Simulation summary

At the r2SCAN level, tetragonal GaRbO2 in I-42d, No. 122 shows a calculated least direct gap of 3.86 eV. At the HSE06 level, orthorhombic C12H8CdN10S2 in Aea2, No. 41 shows a calculated least direct gap of 3.32 eV and a calculated band gap with spin-orbit coupling of 3.24 eV. At the r2SCAN+rVV10 level, rhombohedral SnIn3K3Br8 in R-3m, No. 166 shows a calculated least direct gap of 2.85 eV and a calculated band gap with spin-orbit coupling of 2.73 eV. At the r2SCAN+U level, Bi2NiO6 in P42/mnm shows a calculated least direct gap of 0.15 eV. According to HSE06, monoclinic Bi2NdRb3Se6 in C2/m, No. 12 (remark: 4f levels left out) has a calculated least direct gap of 2.60 eV. At the r2SCAN level, monoclinic K4Cu3H2As4O16 in P2_1/c, No. 14 shows a calculated least direct gap of 1.86 eV. At the r2SCAN+rVV10 level, monoclinic Np2La5S12 in C2/m, No. 12 shows a calculated least direct gap of 0.45 eV and a calculated band gap with spin-orbit coupling of 0.33 eV. According to HSE06, tetragonal ordered Ga0.25Al0.75N in I-42m, No. 121 has a calculated least direct gap of 4.62 eV, a calculated band gap with spin-orbit coupling of 4.60 eV, a density of 4.04 g/cm³ and an energy above competing phases of 21 meV/atom. As measured, Ga0.25Al0.75N (alloy, wurtzite, P63mc) has a band gap of 5.25 eV (film, 300 K, deep-UV photoluminescence). At the HSE06 level, Zn2SiO5 in Imm2 shows a calculated least direct gap of 4.51 eV. At the HSE06 level, monoclinic SnAg2NaF8 in P2/m, No. 10 shows a calculated least direct gap of 1.22 eV and a calculated band gap with spin-orbit coupling of 1.18 eV. According to HSE06, monoclinic NH4Co(HCO2)Cl2 in C2/c, No. 15 has a calculated least direct gap of 4.53 eV. At the r2SCAN level, monoclinic In2Ag2GeS6 in Cc, No. 9 shows a calculated least direct gap of 1.38 eV. When it is measured, the band gap is 1.96 eV (monoclinic). At the HSE06 level, Ag3Bi3GeS8 in R-3m shows a calculated least direct gap of 1.36 eV, a calculated band gap with spin-orbit coupling of 0.69 eV and a calculated least direct gap with spin-orbit coupling of 1.21 eV. At the r2SCAN+rVV10 level, orthorhombic cadmium sulphide in Pmmn, No. 59 shows a calculated least direct gap of 1.58 eV. Measurements on CdS (wurtzite, P63mc) find a band gap of 2.41 eV (direct). At the HSE06 level, orthorhombic AlNaP2S6 in Fdd2, No. 43 shows a calculated least direct gap of 3.76 eV and a calculated band gap with spin-orbit coupling of 3.70 eV. At the r2SCAN+rVV10 level, monoclinic C13H14FNO7S in P2_1, No. 4 shows a calculated least direct gap of 3.60 eV.